Computed values

Q: What does PET-OMAD-S (machine-learned potential) give for Al3As2N (space group Cmc2_1, #36)?
A: The coefficient of linear expansion at 300 K averaged over the three principal axes is 4.341 ×10⁻⁶ K⁻¹, the overall Grueneisen parameter (T = 300 K) is 0.663, the CP(T = 300 K) is 122.58 J/(mol K) and the S at 298.15 K is 135.12 J/(mol K).

Task: estimate the r²SCAN result for Ta2CoNiIr2Zn2 (space group P-4m2).
Answer: convex hull distance ΔE_hull 19 meV/atom, cohesive energy (E_coh) 5.74 eV atom⁻¹, DOS(EF) 0.44 per eV per atom, bare linear specific-heat coefficient γb 8.40 mJ/(mol K²), volumetric mass density 14.65 g/cm³ and energy of formation including the spin-orbit interaction -0.434 eV atom⁻¹

Q: What does r2SCAN, harmonic give for Ti2MnB2 (space group P4/mbm, #127)?
A: The r2SCAN ratio of the top to the bottom of the first phonon gap (1 if gapless) is 1.28, the zero-point energy (ZPE) calculated with r2SCAN is 75.1 meV/atom and the vib. entropy (298 K, r2SCAN) is 73.0 J/(mol K).

Task: estimate the r²SCAN result for amorphous CoB (atomic ratio Co:B = 77:23) (remark: a learned potential made the glass).
Answer: vibrational contribution to the entropy at 300 K 2.92 k_B per atom and vibrational zero-point energy 50.4 meV/atom

Q: What does PBEsol+DMFT give for NbCoGe (space group P6_3mc, #186)?
A: The Sommerfeld parameter γ is 2.316 mJ/(mol K²).

Task: estimate the PBEsol+DMFT result for Ti3NbCN3 (space group Pmm2).
Answer: Sommerfeld parameter γ 8.112 mJ/(mol K²)

Q: What does r²SCAN give for TiTaIn2 (space group P4/mmm, #123)?
A: The convex hull distance ΔE_hull is 126 meV/atom, the cohesive energy (E_coh) is 4.43 eV atom⁻¹, the DOS(EF) is 0.46 per eV per atom, the bare linear specific-heat coefficient γb is 4.36 mJ/(mol K²), the volumetric mass density is 9.91 g/cm³ and the energy of formation including the spin-orbit interaction is -0.073 eV atom⁻¹.

Q: What does r2SCAN+rVV10 give for CoMnSe2 (space group P-4m2, #115)?
A: The CV,m at 50 K is 34.0 J/(mol K), the CV,m at 100 K is 66.8 J/(mol K), the CV,m at 200 K is 88.8 J/(mol K), the CV,m at 298 K is 94.4 J/(mol K), the CV,m at 600 K is 98.4 J/(mol K) and the CV,m at 1000 K is 99.2 J/(mol K).

Q: What does PBEsol+DMFT give for Cu4PdO8 (space group F-43m)?
A: The Sommerfeld parameter γ is 66.43 mJ/(mol K²).

Task: estimate the r2SCAN+rVV10 result for BaAuSn2As (space group Cmcm, #63).
Answer: convex hull distance ΔE_hull 101 meV/atom, cohesive energy (E_coh) 3.77 eV atom⁻¹, DOS(EF) 0.29 per eV per atom, bare linear specific-heat coefficient γb 3.40 mJ/(mol K²), volumetric mass density 7.57 g/cm³ and energy of formation including the spin-orbit interaction -0.564 eV atom⁻¹

Task: estimate the r2SCAN+U result for AgCrF4 (space group P2_1/c, #14).
Answer: vibrational contribution to the entropy at 50 K 27.0 J/(mol K), vibrational contribution to the entropy at 100 K 60.6 J/(mol K), vibrational contribution to the entropy at 200 K 120.6 J/(mol K), vibrational contribution to the entropy at 298 K 167.4 J/(mol K), vibrational contribution to the entropy at 600 K 262.2 J/(mol K) and vibrational contribution to the entropy at 1000 K 336.6 J/(mol K)

Task: estimate the r2SCAN+rVV10, harmonic result for Bi2(SeO3)2(SeO4) (space group C2/c).
Answer: phonon cutoff frequency from r2SCAN 918 cm^-1, vib. entropy (298 K, r2SCAN) 369 J/(mol K), frequency of the most unstable phonon mode from r2SCAN (negative, or 0 if all modes are stable) 0 cm^-1 and harmonic volumetric specific heat at 298 K from r2SCAN with van der Waals corrections 2.193 MJ/(m³·K)

Task: estimate the PBEsol+DMFT result for the (11-20) surface of Ni2AuInSb (space group P3m1) (8.5 Å film).
Answer: Sommerfeld parameter γ 8.500 mJ/(mol K²)

Q: What does r2SCAN+rVV10 give for amorphous Ge21Si18S61 (remark: a learned potential made the glass)?
A: The vibrational contribution to the entropy at 300 K is 3.46 k_B per atom and the vibrational zero-point energy is 47.5 meV/atom.

Task: estimate the r²SCAN result for Mg4In2N (space group I41/amd).
Answer: vibrational contribution to the entropy at 50 K 18.2 J/(mol K), vibrational contribution to the entropy at 100 K 63.0 J/(mol K), vibrational contribution to the entropy at 200 K 144.9 J/(mol K), vibrational contribution to the entropy at 298 K 204.4 J/(mol K), vibrational contribution to the entropy at 600 K 319.9 J/(mol K) and vibrational contribution to the entropy at 1000 K 407.4 J/(mol K)

Q: What does r²SCAN give for NbRhPd2 (space group P4/mmm, #123)?
A: The convex hull distance ΔE_hull is 44 meV/atom, the cohesive energy (E_coh) is 5.46 eV atom⁻¹, the DOS(EF) is 0.28 per eV per atom, the bare linear specific-heat coefficient γb is 2.68 mJ/(mol K²) and the volumetric mass density is 11.31 g/cm³.

Q: What does r2SCAN+rVV10 give for Y8BiAs3Te4 (space group R-3m, #166)?
A: The convex hull distance ΔE_hull is 27 meV/atom, the cohesive energy (E_coh) is 5.19 eV atom⁻¹, the DOS(EF) is 0.37 per eV per atom, the bare linear specific-heat coefficient γb is 13.9 mJ/(mol K²), the volumetric mass density is 6.23 g/cm³ and the energy of formation including the spin-orbit interaction is -1.650 eV atom⁻¹.

Q: What does r²SCAN give for LaSn2 (space group Cmmm, #65)?
A: The vibrational contribution to the entropy at 50 K is 25.8 J/(mol K), the vibrational contribution to the entropy at 100 K is 63.3 J/(mol K), the vibrational contribution to the entropy at 200 K is 110.4 J/(mol K), the vibrational contribution to the entropy at 298 K is 139.5 J/(mol K), the vibrational contribution to the entropy at 600 K is 191.4 J/(mol K) and the vibrational contribution to the entropy at 1000 K is 229.5 J/(mol K).

Task: estimate the PBEsol+DMFT result for the (110) face of Heusler HfNi2Al (4.3 Å film).
Answer: Sommerfeld parameter γ 10.924 mJ/(mol K²)

Q: What does r²SCAN give for V2RhPt9 (space group P4/mmm)?
A: The convex hull distance ΔE_hull is 32 meV/atom, the cohesive energy (E_coh) is 5.85 eV atom⁻¹, the DOS(EF) is 1.08 per eV per atom, the bare linear specific-heat coefficient γb is 30.6 mJ/(mol K²), the volumetric mass density is 18.31 g/cm³ and the energy of formation including the spin-orbit interaction is -0.348 eV atom⁻¹.

Q: What does r²SCAN give for Ni4CuGe (space group C2/m, #12)?
A: The convex hull distance ΔE_hull is 81 meV/atom, the cohesive energy (E_coh) is 4.48 eV atom⁻¹, the DOS(EF) is 0.77 per eV per atom, the bare linear specific-heat coefficient γb is 10.80 mJ/(mol K²) and the volumetric mass density is 9.33 g/cm³.

Task: estimate the harmonic phonons (r2SCAN+U, with PBEsol+U's Born charges) result for Cs3CoBr5 (space group I4/mcm, #140).
Answer: r2SCAN+U top-to-bottom frequency ratio of the first phonon gap (1 if gapless) 1.8, zero-point vibrational energy (ZPVE) calculated with r2SCAN+U 14.9 meV/atom, phonon entropy at 298 K calculated with r²SCAN+U 492.3 J/(mol K) and harmonic isochoric heat capacity at 298 K from r2SCAN with a Hubbard U correction 220.5 J/(mol K)

Task: estimate the r2SCAN+U result for MgVSi2O6 (space group C2/c, #15).
Answer: CV,m at 50 K 13 J/(mol K), CV,m at 100 K 52 J/(mol K), CV,m at 200 K 121 J/(mol K), CV,m at 298 K 163 J/(mol K), CV,m at 600 K 217 J/(mol K) and CV,m at 1000 K 236 J/(mol K)

Experiment gives CaTaN2 (R-3m) a formation enthalpy of -643.7 kJ/mol (powder, high-temperature oxide melt drop solution calorimetry).
Q: What does r²SCAN give for CaTaN2 (space group R-3m)?
A: The convex hull distance ΔE_hull is 16 meV/atom, the cohesive energy (E_coh) is 6.34 eV atom⁻¹, the DOS(EF) is 0.31 per eV per atom, the bare linear specific-heat coefficient γb is 2.88 mJ/(mol K²), the volumetric mass density is 8.61 g/cm³ and the energy of formation including the spin-orbit interaction is -1.428 eV atom⁻¹.

Task: estimate the r²SCAN result for TiPd5In2 (space group I4/mmm).
Answer: convex hull distance ΔE_hull 56 meV/atom, cohesive energy (E_coh) 4.31 eV atom⁻¹, DOS(EF) 0.26 per eV per atom, bare linear specific-heat coefficient γb 4.88 mJ/(mol K²) and volumetric mass density 10.46 g/cm³

Task: estimate the r2SCAN, harmonic, at constant volume result for Ca3Sn2N2 (space group I4/mmm, #139).
Answer: isochoric heat capacity at 298 K from r2SCAN harmonic lattice dynamics 154.7 J/(mol K)

As measured, NbC (Fm-3m) has a Sommerfeld coefficient of 2.84 mJ/(mol K²) (nearly stoichiometric composition).
Task: estimate the r2SCAN with the coupling to phonons result for rocksalt niobium(IV) carbide.
Answer: r2SCAN Sommerfeld coefficient 3.30 mJ/(mol K²)

Q: What does PBEsol+DMFT give for ordered WTiS3.5Se0.5 (space group P3m1, #156) (-1.5% biaxial strain in the (0001) plane)?
A: The Sommerfeld parameter γ is 2.352 mJ/(mol K²).

Q: What does r²SCAN give for Al3BC3 (space group P6_3cm, #185)?
A: The CV,m at 50 K is 4.9 J/(mol K), the CV,m at 100 K is 25.2 J/(mol K), the CV,m at 200 K is 72.8 J/(mol K), the CV,m at 298 K is 105.7 J/(mol K), the CV,m at 600 K is 148.4 J/(mol K) and the CV,m at 1000 K is 163.8 J/(mol K).

Q: What does PBEsol+DMFT give for Ru2IrCo3Ni2 (space group Pmmm)?
A: The Sommerfeld parameter γ is 83.68 mJ/(mol K²).

Q: What does r²SCAN give for perovskite caesium calcium hydride (CsCaH3) (space group Pm-3m, #221)?
A: The CV,m at 50 K is 26.0 J/(mol K), the CV,m at 100 K is 41.5 J/(mol K), the CV,m at 200 K is 63.5 J/(mol K), the CV,m at 298 K is 81.0 J/(mol K), the CV,m at 600 K is 107.5 J/(mol K) and the CV,m at 1000 K is 117.5 J/(mol K).

Q: What does r2SCAN+rVV10 give for FeIn2S4 (space group I-42m)?
A: The vibrational contribution to the entropy at 50 K is 31.5 J/(mol K), the vibrational contribution to the entropy at 100 K is 79.8 J/(mol K), the vibrational contribution to the entropy at 200 K is 163.1 J/(mol K), the vibrational contribution to the entropy at 298 K is 223.3 J/(mol K), the vibrational contribution to the entropy at 600 K is 338.8 J/(mol K) and the vibrational contribution to the entropy at 1000 K is 427.0 J/(mol K).